Co₉InSn₂ [#123] / DFT (PBEsol) / magnetization M 0.86 Bohr magnetons per atom
FeCo₂Ge [#123], (001) plane strained biaxially by +1.6%, remaining dimensions unchanged / r2SCAN meta-GGA / magnetization M 1.47 Bohr magnetons per atom [observed: unstrained FeCo2Ge (Fm-3m): net moment = 1.44 μB/atom]
Y3Si6N11 [P4bm] / r2SCAN meta-GGA / magnetization M 0.00 Bohr magnetons per atom
V₄Cr₂Ga₃C₃ [#15] / r2SCAN meta-GGA / magnetization M 0.00 Bohr magnetons per atom